| formula | symmetry | system | method | volume [Å^3/atom] | measured |
|---|---|---|---|---|---|
| In₂Se | No. 58 | 8 GPa | DFT (PBEsol) | 23.3 | - |
| Zr₆AuSn | No. 200 | - | DFT (LDA) | 20.3 | - |
| C₂₈H₁₄I₂N₄S₁₂ | No. 2 | - | r²SCAN+rVV10 | 13.7 | - |
| CuAgSn | No. 166 | - | hybrid DFT (HSE06) | 19.6 | - |
| Zr₃Zn₅ | No. 38 | - | DFT (r2SCAN) | 17.5 | - |
| Ti₄InC₂Bi | No. 187 | - | DFT (r2SCAN) | 15.5 | - |
| Fe3Ni13 | P-6m2 | - | DFT (r2SCAN) | 10.8 | - |
| Cu₂CdGeTe₂Se₂ | No. 42 | - | rev-vdW-DF2 | 26.8 | - |
| Ba3In4Ge4 | Immm | - | DFT (r2SCAN) | 28.8 | - |
| IrB₂ | No. 59 | - | DFT (PBEsol) | 9.4 | - |
| CaLaTiO4 | Aem2 | - | r²SCAN+U | 13.5 | - |
| CuMg6CoO8 | P4/mmm | - | r²SCAN+U | 9.3 | - |
| C₁₅H₁₆AgN₃O₃S | No. 2 | - | r²SCAN+rVV10 | 9.8 | - |
| MgZr₂Al | No. 123 | - | DFT (r2SCAN) | 20.9 | - |
| Sr₂Ga₂SiO₇ | No. 4 | - | DFT (r2SCAN) | 14.1 | - |
| SiNH₆F | No. 160 | 0.5 GPa | rev-vdW-DF2 | 9.9 | - |
| Zr3TiO8 | Cmmm | - | hybrid DFT (HSE06) | 12.1 | - |
| NaPbIrH₆ | No. 156 | - | PET-OMAD-S (machine-learned potential) | 11.2 | - |
| AgMn(PO₄)₂ | No. 12 | - | DFT (r2SCAN) | 11.5 | - |
| VO₂ | No. 14 | - | DFT (r2SCAN) | 11.0 | volume = 9.84 Å³/atom (diffraction) |
| Ca₃Pd₆Sn₅ | No. 59 | - | DFT (r2SCAN) | 21.0 | - |
| Ta₆NbPd | No. 65 | - | DFT (r2SCAN) | 17.5 | - |
| Tl₂CaMgCl₆ | No. 12 | - | r²SCAN+rVV10 | 26.4 | - |
| C12H12CdN10O2 | P21/c | - | r²SCAN+rVV10 | 9.5 | volume = 9.88 Å³/atom (296 K, diffraction) |